DFT results

Compound & Symmetry & System & Theory & Remark & Result & expt. \\
\hline
tetragonal Ge2 Ta1 Zr1 & #123 & - & r2SCAN & - & elastic tensor component C13 43.01 GPa; elastic tensor component C33 334.7 GPa; elastic tensor component C44 38.42 GPa; direction-averaged Drude plasma frequency 4.425 eV; ω_p (basal plane) 4.239 eV; c-axis Drude plasma frequency 4.777 eV & - \\
monoclinic Ag1 F6 K2 & #12 & - & r2SCAN & - & calculated minimum direct band gap 0.66 eV & - \\
orthorhombic Ge1 Mn2 P1 & #51 & - & r2SCAN & - & calculated density 5.75 g/cc; formation energy with respect to competing phases 87 meV atom⁻¹; cohesive energy E_c 3.76 eV atom⁻¹; Fermi-level density of states 0.38 per eV per atom & - \\
orthorhombic F4 Mg1 Na2 & #55 & - & r2SCAN & without LO-TO splitting & highest Γ-point phonon frequency 555 cm^-1 & - \\
CsB3O5 & P212121 & - & DD-r2SCANH with spin-orbit coupling & - & calculated E_gap 9.67 eV & optical gap = 7.42 eV (absorption edge) \\
monoclinic Gd2 Li1 O6 Ta1 & #14 & - & PBE & - & magnetic moment per atom 0.00 μB per atom & - \\
rhombohedral C6 Ca3 Cl5 I1 & #160 & - & r2SCAN+rVV10 & - & magnetic moment per atom 0.00 μB per atom & - \\
tetragonal B1 Li1 O4 Si1 & #82 & -0.8% (001) biaxial strain & PET-OMAD-S (machine-learned potential) & - & directionally averaged lattice thermal conductivity κ_L at 300 K 23.44 W/mK; lattice contribution to the thermal conductivity normal to the c axis at 300 K 23.93 W/mK; κ_L,c(300 K) 22.46 W/mK; κ_l,avg (300 K, no isotope scattering) 23.93 W/mK & - \\
Y3ScB8 & P6/mmm & - & PBEsol & - & D(E) averaged from about 0.4 eV below to about 0.4 eV above E_F 0.337 states/eV per atom; Voigt–Reuss–Hill shear modulus 165.7 GPa; polycrystalline Young's modulus (Hill) 379.2 GPa; elastic tensor component C11 403.4 GPa; elastic tensor component C12 47.35 GPa; elastic tensor component C13 86.87 GPa & - \\
CuAl2-type Ta2Ni & I4/mcm & - & PBEsol & - & D(E) averaged from about 0.2 eV below to about 0.2 eV above E_F 0.986 states/eV per atom; direction-averaged Drude plasma frequency 3.950 eV; ω_p (basal plane) 3.712 eV; c-axis Drude plasma frequency 4.387 eV; direction-averaged resistivity scaling figure of merit (ρ_0λ) 10.03 10⁻¹⁶ Ω m²; resistivity–mean free path product in the basal plane 11.20 10⁻¹⁶ Ω m² & - \\
monoclinic Be1 O3 Th1 & #11 & - & r2SCAN, of the electrons alone & - & refractive index anisotropy (Δn) 0.060; optical index n 2.011 & - \\
C15 HfW2 & #227 & - & r2SCAN & - & EPC constant λ 0.197; 300 K electron mean free path 17.54 nm & - \\
antifluorite beryllium carbide & - & - & r2SCAN & - & cell volume per atom 6.8 Å³ per atom & volume = 6.77 Å³/atom (diffraction) \\
RbLi2Bi & Pmmn & - & r2SCAN+rVV10 & - & magnetic moment per atom 0.00 μB per atom & - \\
Si3Sb4 & P63/m & - & RPBE & doubtful: it includes the strain energy of another functional's geometry & E_f 0.38 eV atom⁻¹ & - \\
trigonal CuSbSe2 (copper antimony diselenide) & #164 & - & r2SCAN+rVV10 & - & magnetic moment per atom 0.00 μB per atom & - \\
Cs2Pd3Hg4Pb & R-3m & no spin & r2SCAN & - & cell volume per atom 29.5 Å³ per atom & - \\
hexagonal Al3 Ir1 & #194 & - & RPBE & - & cell volume per atom 15.8 Å³ per atom & - \\
K2NiF4-type La2NiO4 & - & - & r2SCAN+U & - & largest atom-resolved magnetic moment 1.60 μB; saturation magnetisation μ_0M_s 0.00 T; energy by which FM order is favored over the best competing order -139 meV per magnetic atom & La2NiO4 (P42/ncm): ordered moment = 1.7 μB (for Ni, roughly) \\
cubic F6 Nb1 V1 & #225 & - & PBE & - & cell volume per atom 16.4 Å³ per atom & - \\
tetragonal cesium superoxide & - & +2% (110) biaxial strain & r2SCAN & - & perpendicular strain ε_⊥ along the (110) normal -0.583 % & - \\
triclinic B6 O23 Si7 & #1 & - & r2SCAN & - & cell volume per atom 16.4 Å³ per atom & - \\
B2 WMo & - & - & r2SCAN & - & EPC constant λ 0.345; 300 K electron mean free path 14.57 nm & - \\
Cs2BiO2I & C2/m & - & r2SCANh & - & E_f -1.45 eV atom⁻¹ & - \\